Computed values

| compound | symmetry | case | theory | result | expt. |
|---|---|---|---|---|---|
| BeCd3S4 | #121 | on the lattice of BeCd3Se4 | DFT-PBEsol | lowest zone-center optical phonon frequency (negative if imaginary) 65.93 1/cm | - |
| C17H13ClCuN4O4 | #2 | - | r2SCAN+rVV10 | V_zz at the Cu nucleus -14.4 ×10²¹ V/m²; electric field gradient asymmetry η at the copper nucleus 0.14; unsigned quadrupole coupling constant (QCC) of Cu 76.4 MHz; highest zero-field quadrupole resonance frequency of the Cu nuclei 38.3 MHz; V_zz at the Cl nucleus 4.51 ×10²¹ V/m²; electric field gradient asymmetry η at the chlorine nucleus 0.67 | - |
| barite-type PbCrO4(001) surface | - | no spin | r2SCAN+rVV10 | γ_surf 0.5 J/m^2 | - |
| hcp Co | P63/mmc | - | PET-OMat-S (machine-learned potential) | volume per atom 11 A^3/atom | volume = 11.08 Å³/atom (diffraction) |
| BiFeO3 | R3m | - | PBEsol+U | static dielectric constant ε_0 33 | BiFeO3 (R3c): static permittivity = 100 (approximate value, epsilon33) |
| LiMgSb | P63mc | - | WC | formation energy from the elements -0.5 eV/atom | - |
| Li2CdSiS2Se2 | #5 | - | PET-MAD-S 1.6 (machine-learned potential) | formation energy from the elements -1.1 eV/atom | - |
| NiRhBO5 | #2 | - | r2SCAN+U | mean onsite force constant of the nickel atoms 210 N/m; mean onsite force constant of the rhodium atoms 566 N/m; mean onsite force constant of the boron atoms 352 N/m; mean onsite force constant of the oxygen atoms 277 N/m | - |